{"compound": "SrCaPtAg", "space_group": "F-43m", "method": "r²SCAN", "energy above hull [meV/atom]": 97, "cohesive energy [eV/atom]": 3.67, "states at Fermi level [per eV per atom]": 0.56, "unenhanced Sommerfeld coefficient [mJ/(mol K²)]": 5.24, "density [g/cm³]": 7.28, "formation energy with spin-orbit coupling [eV/atom]": -0.530}
{"compound": "YRhGe3", "space_group": "P2/m", "method": "r²SCAN", "energy above hull [meV/atom]": 59, "cohesive energy [eV/atom]": 4.90, "states at Fermi level [per eV per atom]": 0.43, "unenhanced Sommerfeld coefficient [mJ/(mol K²)]": 5.00, "density [g/cm³]": 7.05}
{"compound": "Y4Co2Ga5", "space_group": "#10", "method": "r²SCAN", "energy above hull [meV/atom]": 189, "cohesive energy [eV/atom]": 4.09, "states at Fermi level [per eV per atom]": 0.57, "unenhanced Sommerfeld coefficient [mJ/(mol K²)]": 14.7, "density [g/cm³]": 6.11}
{"compound": "pyrochlore Eu2Pt2O7", "method": "r²SCAN", "energy above hull [meV/atom]": 0.0, "cohesive energy [eV/atom]": 5.15, "states at Fermi level [per eV per atom]": 0.46, "unenhanced Sommerfeld coefficient [mJ/(mol K²)]": 12.0, "density [g/cm³]": 9.79, "formation energy with spin-orbit coupling [eV/atom]": -1.939}
{"compound": "TiNb14Al", "space_group": "#123", "method": "r²SCAN", "energy above hull [meV/atom]": 39, "cohesive energy [eV/atom]": 6.18, "states at Fermi level [per eV per atom]": 1.29, "unenhanced Sommerfeld coefficient [mJ/(mol K²)]": 48.6, "density [g/cm³]": 8.00}
{"compound": "Pd5Se", "space_group": "#12", "method": "r²SCAN", "energy above hull [meV/atom]": 48, "cohesive energy [eV/atom]": 3.93, "states at Fermi level [per eV per atom]": 0.80, "unenhanced Sommerfeld coefficient [mJ/(mol K²)]": 11.34, "density [g/cm³]": 11}
{"compound": "Cu2PdSi", "space_group": "#119", "method": "r²SCAN", "energy above hull [meV/atom]": 100, "cohesive energy [eV/atom]": 4.35, "states at Fermi level [per eV per atom]": 0.37, "unenhanced Sommerfeld coefficient [mJ/(mol K²)]": 3.48, "density [g/cm³]": 8.69}
{"compound": "MnAl5", "space_group": "P-62m", "method": "r²SCAN", "energy above hull [meV/atom]": 62, "cohesive energy [eV/atom]": 3.62, "states at Fermi level [per eV per atom]": 0.41, "unenhanced Sommerfeld coefficient [mJ/(mol K²)]": 5.76, "density [g/cm³]": 3.53}
{"compound": "Sc2HfCo3", "space_group": "#164", "method": "r²SCAN", "energy above hull [meV/atom]": 1, "cohesive energy [eV/atom]": 5.12, "states at Fermi level [per eV per atom]": 0.37, "unenhanced Sommerfeld coefficient [mJ/(mol K²)]": 5.28, "density [g/cm³]": 7.92, "formation energy with spin-orbit coupling [eV/atom]": -0.362}
{"compound": "rock-salt dysprosium antimonide (DySb)", "method": "r2SCAN+rVV10", "remark": "4f levels left out", "energy above hull [meV/atom]": 0.0, "states at Fermi level [per eV per atom]": 0.11, "unenhanced Sommerfeld coefficient [mJ/(mol K²)]": 0.54, "density [g/cm³]": 8.09, "formation energy with spin-orbit coupling [eV/atom]": -1.391}
{"compound": "YFePdGe2", "space_group": "#119", "method": "r²SCAN", "energy above hull [meV/atom]": 36, "cohesive energy [eV/atom]": 4.76, "states at Fermi level [per eV per atom]": 0.39, "unenhanced Sommerfeld coefficient [mJ/(mol K²)]": 4.55, "density [g/cm³]": 7.48}
{"compound": "NiPd3Se4", "space_group": "#84", "method": "r²SCAN", "energy above hull [meV/atom]": 5, "cohesive energy [eV/atom]": 3.76, "states at Fermi level [per eV per atom]": 0.04, "unenhanced Sommerfeld coefficient [mJ/(mol K²)]": 0.80, "density [g/cm³]": 7.43}
{"compound": "NiMnTe4", "space_group": "P2/m", "method": "r2SCAN+rVV10", "energy above hull [meV/atom]": 35, "cohesive energy [eV/atom]": 3.36, "states at Fermi level [per eV per atom]": 0.42, "unenhanced Sommerfeld coefficient [mJ/(mol K²)]": 5.94, "density [g/cm³]": 7.05, "formation energy with spin-orbit coupling [eV/atom]": -0.293}
{"compound": "fluorite-type scandium dihydride (ScH2)", "measured": "density 2.851 g/cm³ (X-ray)", "method": "r²SCAN", "energy above hull [meV/atom]": 0.0, "cohesive energy [eV/atom]": 3.65, "states at Fermi level [per eV per atom]": 0.22, "unenhanced Sommerfeld coefficient [mJ/(mol K²)]": 1.59, "density [g/cm³]": 2.89}
{"compound": "WNi2RhPt", "space_group": "#11", "method": "r²SCAN", "energy above hull [meV/atom]": 68, "cohesive energy [eV/atom]": 5.82, "states at Fermi level [per eV per atom]": 0.71, "unenhanced Sommerfeld coefficient [mJ/(mol K²)]": 8.40, "density [g/cm³]": 15.16, "formation energy with spin-orbit coupling [eV/atom]": -0.130}
{"compound": "Nb12MoIn3", "space_group": "Pmmm", "method": "r²SCAN", "energy above hull [meV/atom]": 14, "cohesive energy [eV/atom]": 5.69, "states at Fermi level [per eV per atom]": 0.97, "unenhanced Sommerfeld coefficient [mJ/(mol K²)]": 36.5, "density [g/cm³]": 8.77}
{"compound": "Mg7Zn2", "space_group": "#164", "method": "r²SCAN", "energy above hull [meV/atom]": 55, "cohesive energy [eV/atom]": 1.66, "states at Fermi level [per eV per atom]": 0.37, "unenhanced Sommerfeld coefficient [mJ/(mol K²)]": 7.83, "density [g/cm³]": 2.75}
{"compound": "CaIrO3 (calcium iridate)", "space_group": "#148", "method": "r²SCAN", "energy above hull [meV/atom]": 110, "cohesive energy [eV/atom]": 5.34, "states at Fermi level [per eV per atom]": 0.08, "unenhanced Sommerfeld coefficient [mJ/(mol K²)]": 0.95, "density [g/cm³]": 7.37, "formation energy with spin-orbit coupling [eV/atom]": -1.819}
{"compound": "Co5Ni3", "space_group": "#119", "method": "r²SCAN", "energy above hull [meV/atom]": 16, "cohesive energy [eV/atom]": 4.71, "states at Fermi level [per eV per atom]": 0.73, "unenhanced Sommerfeld coefficient [mJ/(mol K²)]": 13.76, "density [g/cm³]": 9.18}
{"compound": "CaNiPdAl5", "space_group": "#44", "method": "r²SCAN", "energy above hull [meV/atom]": 47, "cohesive energy [eV/atom]": 4.17, "states at Fermi level [per eV per atom]": 0.31, "unenhanced Sommerfeld coefficient [mJ/(mol K²)]": 5.76, "density [g/cm³]": 4.05}
{"compound": "Y2Ir3AuGa4", "space_group": "P-4m2", "method": "r²SCAN", "energy above hull [meV/atom]": 68, "cohesive energy [eV/atom]": 5.18, "states at Fermi level [per eV per atom]": 0.48, "unenhanced Sommerfeld coefficient [mJ/(mol K²)]": 11.3, "density [g/cm³]": 11.25, "formation energy with spin-orbit coupling [eV/atom]": -0.740}
{"compound": "Ta3Mn8Zn", "space_group": "P3m1", "method": "r²SCAN", "energy above hull [meV/atom]": 72, "cohesive energy [eV/atom]": 4.28, "states at Fermi level [per eV per atom]": 0.67, "unenhanced Sommerfeld coefficient [mJ/(mol K²)]": 19.1, "density [g/cm³]": 10.41, "formation energy with spin-orbit coupling [eV/atom]": -0.020}
{"compound": "Ca3Au4Si2", "space_group": "C2/m", "method": "r²SCAN", "energy above hull [meV/atom]": 37, "cohesive energy [eV/atom]": 3.98, "states at Fermi level [per eV per atom]": 0.41, "unenhanced Sommerfeld coefficient [mJ/(mol K²)]": 8.73, "density [g/cm³]": 8.02, "formation energy with spin-orbit coupling [eV/atom]": -0.743}
{"compound": "Sc2MgRh2", "space_group": "#127", "method": "r²SCAN", "energy above hull [meV/atom]": 95, "cohesive energy [eV/atom]": 4.89, "states at Fermi level [per eV per atom]": 0.35, "unenhanced Sommerfeld coefficient [mJ/(mol K²)]": 4.15, "density [g/cm³]": 5.89}
{"compound": "CaMg2Au4In", "space_group": "#166", "method": "r²SCAN", "energy above hull [meV/atom]": 97, "cohesive energy [eV/atom]": 3.25, "states at Fermi level [per eV per atom]": 0.32, "unenhanced Sommerfeld coefficient [mJ/(mol K²)]": 6.08, "density [g/cm³]": 10.21, "formation energy with spin-orbit coupling [eV/atom]": -0.547}
{"compound": "Er5Ga3", "space_group": "#193", "method": "r²SCAN", "energy above hull [meV/atom]": 32, "states at Fermi level [per eV per atom]": 0.91, "unenhanced Sommerfeld coefficient [mJ/(mol K²)]": 17.20, "density [g/cm³]": 8.62, "net moment without 4f moments [μB per formula unit]": 0.83}
{"compound": "Zr2Pt3Si4", "space_group": "#64", "method": "r²SCAN", "energy above hull [meV/atom]": 79, "cohesive energy [eV/atom]": 6.13, "states at Fermi level [per eV per atom]": 0.33, "unenhanced Sommerfeld coefficient [mJ/(mol K²)]": 6.93, "density [g/cm³]": 10.39, "formation energy with spin-orbit coupling [eV/atom]": -0.889}
{"compound": "Pt12Ga3Sn", "space_group": "#123", "method": "r²SCAN", "energy above hull [meV/atom]": 12, "cohesive energy [eV/atom]": 5.44, "states at Fermi level [per eV per atom]": 0.55, "unenhanced Sommerfeld coefficient [mJ/(mol K²)]": 20.8, "density [g/cm³]": 18.15, "formation energy with spin-orbit coupling [eV/atom]": -0.416}
{"compound": "CeNi9Si4", "space_group": "I4/mcm", "measured": "Sommerfeld coefficient 155 mJ/(mol K²) (at a low temperature, from the specific heat)", "method": "r²SCAN", "energy above hull [meV/atom]": 0.0, "cohesive energy [eV/atom]": 5.19, "states at Fermi level [per eV per atom]": 0.79, "unenhanced Sommerfeld coefficient [mJ/(mol K²)]": 26.0, "density [g/cm³]": 7.60}
{"compound": "Li3Mn2Br8", "space_group": "C2/m", "method": "r2SCAN+U+rVV10", "energy above hull [meV/atom]": 109, "states at Fermi level [per eV per atom]": 0.56, "unenhanced Sommerfeld coefficient [mJ/(mol K²)]": 17.2, "density [g/cm³]": 3.74}
{"compound": "Ba2Ca4Rh", "space_group": "#139", "method": "r²SCAN", "energy above hull [meV/atom]": 82, "cohesive energy [eV/atom]": 2.65, "states at Fermi level [per eV per atom]": 0.52, "unenhanced Sommerfeld coefficient [mJ/(mol K²)]": 8.61, "density [g/cm³]": 2.70}
{"compound": "Sc4Ru3Al", "space_group": "#123", "method": "r²SCAN", "energy above hull [meV/atom]": 25, "cohesive energy [eV/atom]": 5.42, "states at Fermi level [per eV per atom]": 0.60, "unenhanced Sommerfeld coefficient [mJ/(mol K²)]": 11.28, "density [g/cm³]": 6.22}